Calculated properties

formula & space group & case & method & remark & volume [Å³/atom] & measured \\
\hline
sodium cadmium orthophosphate & I-4 & - & vdW-DF3-opt2 & - & 15.5 & NaCdPO4 (Pna21): volume 12.71 Å³/atom (diffraction) \\
Y2IrIn & P4/mmm & - & DFT (r2SCAN) & - & 23.5 & - \\
BaCa2MgSi2O8 & P-3m1 & - & SevenNet-0 (machine-learned potential) & - & 12.8 & BaCa2MgSi2O8 (P-3): volume 12.38 Å³/atom (diffraction) \\
Mg3CdPt4In4 & P-43m & - & HISS & - & 21.2 & - \\
HfTi3C2N2 & Pmmm & (001) in-plane biaxial strain of -1% & MACE-MPA-0 (machine-learned potential) & - & 10.3 & - \\
InAu2Sb & P4/mmm & ε_[100] = +1%, uniaxial & DFT-PBEsol & - & 22.4 & - \\
Al6PAs5 & P-4m2 & at 2 GPa & PET-OMat-S (machine-learned potential) & - & 22.5 & - \\
Zn4CO & P1 & - & DFT (r2SCAN) & - & 13.5 & - \\
TlHTe & P-1 & - & rVV10 & doubtful: it relaxed to a cell whose proportions differ from the given one's by over 8% & 30.0 & - \\
L12 Ag3In & - & ε_[110] = +2.4%, uniaxial & DFT-PBEsol & - & 17.8 & unstrained Ag3In (Pm-3m): volume 17.79 Å³/atom (diffraction) \\
BaTi2Se5 & I4/mmm & - & DFT (r2SCAN) & - & 28.6 & - \\
Zn2AlO2N & Cmc21 & - & r²SCAN+rVV10 & - & 11.2 & - \\